bcc gold, Co on a lattice site (Co_{Au}), Co doping level: 3.12%
functional: DFT (r2SCAN)
lattice constant a: 3.270 Å
⟨d⟩ from the doped site to its 8 NNs: 2.752 Å
relative change in mean atomic volume: -0.837 %

In3Ga4P7 [R3m]
functional: DFT (r2SCAN)
lattice constant a: 3.990 Å
unit cell dimension c: 68.77 Å

AgGaTe2 [I-42d]
functional: hybrid DFT (HSE06)
lattice constant a: 6.380 Å
unit cell dimension c: 12.14 Å
mass per unit volume: 5.817 g/cc
avg. NN distance r_NN: 2.682 Å
shortest Ag nearest-neighbour distance: 2.799 Å
first-shell Ag bond distance (max.): 2.799 Å
experiment: a = 6.301, c = 11.96 Å (chalcopyrite, 298 K), density 6.05 g/cm³ (chalcopyrite, X-ray)

Nb4Rh4Ga2BiSb [I-4]
functional: hybrid DFT (HSE06)
lattice constant a: 6.069 Å
unit cell dimension c: 12.11 Å
mass per unit volume: 9.330 g/cc
avg. NN distance r_NN: 2.570 Å

bixbyite yttrium sesquioxide
functional: HSEsol
lattice constant a: 10.511 Å
experiment: a = 10.604 Å (cubic, X-ray diffraction)

Ag6SnBi intermetallic [P4/mmm]
functional: DFT (r2SCAN)
lattice constant a: 4.327 Å
unit cell dimension c: 8.383 Å
mass per unit volume: 10.31 g/cc
avg. NN distance r_NN: 2.981 Å
avg. distance from Bi to its 12 NNs: 3.068 Å

zircon-type scandium orthovanadate
functional: hybrid DFT (HSE06)
lattice constant a: 6.775 Å
unit cell dimension c: 6.098 Å
mass per unit volume: 3.794 g/cc
avg. NN distance r_NN: 1.764 Å
avg. distance from Sc to its 8 NNs: 2.247 Å
experiment: a = 6.78, c = 6.135 Å (powder), density 3600 kg/m³

cubic columbium carbide, Nb-site Cu (Cu_{Nb}), 1/16 substitution
functional: DFT (r2SCAN)
lattice constant a: 4.476 Å
⟨d⟩ from the doped site to its 6 NNs: 2.255 Å
relative change in mean atomic volume: -0.372 %

Heusler NbCo2Al [Fm-3m], at 2 GPa
functional: DFT (PBEsol)
lattice constant a: 5.872 Å
mass per unit volume: 7.800 g/cc
avg. NN distance r_NN: 2.543 Å
shortest Co nearest-neighbour distance: 2.543 Å
first-shell Co bond distance (max.): 2.543 Å
relative volume change: -0.929 %
experiment: NbCo2Al (L2_1 (Heusler), Fm-3m) at ambient pressure: a = 5.946 Å

Fe2IrZn [Cmmm], spins parallel
functional: DFT (PBEsol)
lattice constant a: 5.130 Å
unit cell dimension b: 7.402 Å
unit cell dimension c: 2.621 Å
mass per unit volume: 12.32 g/cc
avg. NN distance r_NN: 2.565 Å

MnFe intermetallic [P-6m2]
functional: DFT (r2SCAN)
lattice constant a: 2.449 Å
unit cell dimension c: 3.897 Å
mass per unit volume: 9.089 g/cc
avg. NN distance r_NN: 2.407 Å

Sc8AlInBi2N4 [Imm2], +3% biaxial strain in the (001) plane
functional: DFT (r2SCAN)
lattice constant a: 3.421 Å
unit cell dimension b: 29.70 Å
unit cell dimension c: 5.645 Å
mass per unit volume: 5.649 g/cc
avg. NN distance r_NN: 2.452 Å
shortest In nearest-neighbour distance: 3.170 Å

cadmium(II) selenide (CdSe) [Cmc2_1]
functional: DFT (r2SCAN)
lattice constant a: 4.341 Å
unit cell dimension b: 7.516 Å
unit cell dimension c: 7.078 Å
mass per unit volume: 5.504 g/cc
avg. NN distance r_NN: 2.655 Å
avg. distance from Cd to its 4 NNs: 2.657 Å
experiment: CdSe (cadmoselite, hexagonal, P63mc): density 5.673 g/cm³ (298 K, X-ray cell volume)

WMo2TiSe8 (tungsten molybdenum titanium selenide) [P3m1]
functional: r2SCAN+D3(BJ)
lattice constant a: 3.340 Å
unit cell dimension c: 25.87 Å
mass per unit volume: 7.011 g/cc
avg. NN distance r_NN: 2.532 Å
shortest Mo nearest-neighbour distance: 2.532 Å
first-shell Mo bond distance (max.): 2.533 Å

Ga2BNP2 [Cm]
functional: DFT (PBEsol)
lattice constant a: 11.22 Å
unit cell dimension b: 3.391 Å
unit cell dimension c: 4.876 Å
mass per unit volume: 4.462 g/cc
avg. NN distance r_NN: 1.856 Å
cell angle beta (conventional cell): 114.8 deg

Al8PAs3Sb4 [R3m]
functional: DFT (r2SCAN)
lattice constant a: 4.173 Å
unit cell dimension c: 81.98 Å
mass per unit volume: 3.863 g/cc
avg. NN distance r_NN: 2.519 Å

CdHgAs4 (cadmium mercury arsenide) [F222]
functional: DFT (r2SCAN)
lattice constant a: 4.748 Å
unit cell dimension b: 11.39 Å
unit cell dimension c: 11.43 Å
mass per unit volume: 6.587 g/cc
avg. NN distance r_NN: 2.536 Å
avg. distance from As to its 4 NNs: 2.589 Å

MgHg4S4Se [R3m]
functional: DFT (r2SCAN)
lattice constant a: 4.203 Å
unit cell dimension c: 51.08 Å
mass per unit volume: 6.590 g/cc
avg. NN distance r_NN: 2.544 Å
shortest Mg nearest-neighbour distance: 2.450 Å
first-shell Mg bond distance (max.): 2.558 Å

Hf2SnGeO8 [C222]
functional: DFT (r2SCAN)
lattice constant a: 5.495 Å
unit cell dimension b: 10.33 Å
unit cell dimension c: 5.507 Å
mass per unit volume: 7.184 g/cc
avg. NN distance r_NN: 1.970 Å

Ti3C2N [P-3m1]
functional: DFT (r2SCAN)
lattice constant a: 3.036 Å
unit cell dimension c: 7.450 Å
mass per unit volume: 5.072 g/cc
avg. NN distance r_NN: 2.133 Å
shortest N nearest-neighbour distance: 2.162 Å
first-shell N bond distance (max.): 2.162 Å

chalcopyrite zinc tin diphosphide [I-42d]
functional: DFT (r2SCAN)
lattice constant a: 5.648 Å
unit cell dimension c: 11.32 Å
mass per unit volume: 4.526 g/cc
avg. NN distance r_NN: 2.414 Å
shortest P nearest-neighbour distance: 2.379 Å
first-shell P bond distance (max.): 2.519 Å
experiment: a = 5.65, c = 11.3 Å (chalcopyrite, 298 K), density 4.53 g/cm³ (chalcopyrite, from lattice constants)

NaLa2TlTe4 (sodium lanthanum thallium telluride) [P2/m], Tl-site Cd (Cd_{Tl}), 1/4 substitution
functional: DFT (r2SCAN)
lattice constant a: 8.068 Å
unit cell dimension b: 4.651 Å
unit cell dimension c: 8.220 Å
⟨d⟩ from the doped site to its 6 NNs: 3.326 Å
relative change in mean atomic volume: -1.477 %